{"compound": "ordered CdTe0.25Se0.75", "space_group": "Pmm2, #25", "method": "r2SCAN+rVV10", "net spin moment [μ_B/atom]": 0.00}
{"compound": "Ga5N2PAs2", "space_group": "Imm2, #44", "method": "PET-MAD-S 1.6 (machine-learned potential)", "Debye temperature from elastic constants [K]": 418.3}
{"compound": "CaBiO2Br", "space_group": "P21/m, #11", "method": "HSE", "calculated smallest direct gap [eV]": 4.87, "calculated fundamental gap including spin–orbit effects [eV]": 4.19, "calculated direct band gap with SOC [eV]": 4.53}
{"compound": "Ba2CdSe3(001) surface", "space_group": "Pnma, #62", "method": "r2SCAN+rVV10", "remark": "from the mean of two faces 1.1 eV apart", "surface electron affinity (semilocal DFT) [eV]": 2.84, "surface ionisation potential from a semi-local functional [eV]": 4.99}
{"compound": "BaCaMgBi2", "space_group": "Cmc21, #36", "system": "p-type transport", "method": "HSE06 + spin-orbit coupling", "(PF/τ)_max (300 K) [×10¹⁰ W/(m K² s)]": 1.8, "(PF/τ)_max (600 K) [×10¹⁰ W/(m K² s)]": 6.7, "(PF/τ)_max (900 K) [×10¹⁰ W/(m K² s)]": 13}
{"compound": "Zn14InGa3O20", "space_group": "P2/m", "method": "r²SCAN", "D_calc [g/cm³]": 5.89, "E_compound − E_competing phases [meV per atom]": 19, "E_coh [eV per atom]": 4.06}
{"compound": "Cr5Ga", "space_group": "Cmmm, #65", "method": "r²SCAN", "g(EF) [per eV per atom]": 0.038}
{"compound": "WTaPd4", "space_group": "P4/mmm, #123", "method": "PET-OMAD-S (machine-learned potential)", "lowest Γ-point phonon frequency excluding acoustic modes (imaginary reported as negative) [cm^-1]": 57.91}
{"compound": "RbVO3", "space_group": "Pbcm, #57", "method": "r2SCAN+rVV10", "bulk modulus [GPa]": 34, "observed": "bulk modulus 42.9 GPa (single crystal, isothermal, linear P-V fit, single-crystal XRD)"}
{"compound": "Ca5MnS6", "space_group": "C2/m, #12", "method": "r²SCAN", "energy above hull (E_hull) [meV per atom]": 38, "E_coh [eV per atom]": 4.81, "D_calc [g/cm³]": 2.80}
{"compound": "Hf2O3", "space_group": "C2/m, #12", "method": "GGA-PBEsol", "volume [Å³/atom]": 12.6}
{"compound": "cubic RuAl(110) on cubic VFeSb(110), coincidence cell 2", "method": "r2SCAN+rVV10", "minimum interfacial distance [angstrom]": 2.38, "interfacial dipole energy [eV]": 0.767}
{"compound": "Zr2MoNi", "space_group": "P4/mmm, #123", "method": "r²SCAN", "ε2^inter(0.5 eV)": 75, "ε2^inter(0.75 eV)": 66, "ε2^inter(1 eV)": 52, "ε2^inter(1.25 eV)": 34, "ε2^inter(1.5 eV)": 30, "ε2^inter(2 eV)": 23}
{"compound": "Sc3MgO", "space_group": "Cm", "method": "r²SCAN", "reflectivity (450 nm) [%]": 46, "reflectivity (550 nm) [%]": 51, "reflectivity (633 nm) [%]": 54, "reflectivity (650 nm) [%]": 54}
{"compound": "emplectite (BiCuS2)", "system": "(102) face", "method": "r2SCAN+rVV10", "surface energy σ [J/m2]": 0.54}
{"compound": "FeB-type YNi", "space_group": "Pnma, #62", "method": "r²SCAN", "volume [Å³/atom]": 20.1, "observed": "volume 20.34 Å³/atom (diffraction)"}
{"compound": "CsHoSiS4", "space_group": "P212121, #19", "method": "r2SCAN+rVV10 and r2SCAN", "frequency of the strongest IR mode [cm^-1]": 501, "maximum IR mode intensity [km/mol]": 399, "total integrated IR intensity [km/mol]": 2144, "highest infrared-active longitudinal optical mode frequency [cm^-1]": 589}
{"compound": "MoO2Te", "space_group": "P-1, #2", "method": "HSE", "largest magnitude of the magnetisation integrated over one Mo-centred atomic sphere [Bohr magnetons]": 1.74}
{"compound": "Sr3IBr5", "space_group": "Cmmm", "method": "r2SCAN+rVV10", "Vzz at the I nucleus [×10²¹ V/m²]": -12.3, "iodine electric field gradient (EFG) asymmetry parameter": 0.85, "magnitude of the I quadrupole coupling constant [MHz]": 205, "position of the highest-frequency peak in the iodine NQR spectrum [MHz]": 55.6}
{"compound": "ZrCuSiP", "space_group": "P4/nmm, #129", "system": "p-type transport", "method": "r2SCAN + spin-orbit coupling", "remark": "The undoped crystal's own electrons and holes change the coefficient by 10 μV/K or more up to 10²¹ per cm³ at 300 K, up to 10²¹ at 600 K and up to 10²¹ at 900 K, and the second set's often at heavier doping and lower temperature too. Those values, of which some even have their sign reversed, hang on the overlap, and on giving electrons and holes the same relaxation time. r2SCAN can close a real gap. HSE06 gives these bands no gap", "absolute Seebeck coefficient S(T = 600 K) at doping level N = 1e+18 cm⁻³ [uV/K]": -14, "absolute Seebeck coefficient S(T = 600 K) at doping level N = 1e+19 cm⁻³ [uV/K]": -14, "absolute Seebeck coefficient S(T = 600 K) at doping level N = 1e+20 cm⁻³ [uV/K]": -14, "absolute Seebeck coefficient S(T = 600 K) at doping level N = 1e+21 cm⁻³ [uV/K]": -14}
{"compound": "Nb6FeRh", "space_group": "Pm-3", "system": "neutral Rh vacancy, Rh-rich", "method": "r2SCAN+rVV10", "defect formation energy [eV]": 4.97}
{"compound": "BaSrCdAs2", "space_group": "Cmc21", "method": "GGA-PBEsol", "electron band mass [m_0]": 0.11}
{"compound": "BeCdGe2As4", "space_group": "I-4, #82", "system": "[001] axis strained uniaxially by +1%", "method": "PET-OMat-S (machine-learned potential)", "lowest Γ-point phonon frequency excluding acoustic modes (imaginary reported as negative) [cm^-1]": 64.99}
{"compound": "SmTbY2N4", "space_group": "P2/m", "method": "r²SCAN", "electron band mass [m_0]": 0.20}
{"compound": "AgPuF6", "space_group": "P-31c, #163", "method": "r2SCAN+U", "enthalpy of formation [eV per atom]": -2.84}
{"compound": "Cd0.25Mn0.75Se", "space_group": "F-43m, #216", "system": "random solid solution", "method": "r2SCAN+rVV10", "mixing enthalpy [meV per atom]": 5.2, "regular-solution interaction parameter [eV per shared site]": 0.055, "D_calc [g/cm³]": 4.83}
{"compound": "Ni3Sb2S2", "space_group": "I213, #199", "method": "r²SCAN", "density of states at the Fermi level with spin-orbit coupling [per eV per atom]": 0.27}
{"compound": "Pd5AgAs2", "space_group": "Immm, #71", "method": "r²SCAN", "minimum Pd–As interatomic distance [angstrom]": 2.43, "minimum Pd–Ag interatomic distance [angstrom]": 2.87}
{"compound": "ordered Mg0.75Zn0.25Ga", "space_group": "C2/m, #12", "method": "r²SCAN", "volume [Å³/atom]": 18.7}
{"compound": "VTe4", "space_group": "P4/nbm, #125", "method": "r2SCAN+rVV10", "exfoliation energy (E_exf) [meV/Å^2]": 19.0, "exfoliation energy per atom [meV per atom]": 75, "interlayer binding energy for an energetically more favourable stacking [meV/Å^2]": 19.6, "monolayer density of states at the Fermi level [per eV per atom]": 0.16, "monolayer work function [eV]": 5.09}
{"compound": "epsilon-Cu3Sb", "system": "neutral missing copper atom, 2a site (0.25, 0.25, 0.22), Cu-rich conditions", "method": "r²SCAN", "defect formation energy [eV]": -0.22}
{"compound": "NaBiSnS3", "space_group": "P21/m, #11", "method": "r2SCAN+rVV10", "energy above hull (E_hull) [meV per atom]": 55, "E_coh [eV per atom]": 3.44, "D_calc [g/cm³]": 4.93, "ΔEf with SOC [eV per atom]": -0.654}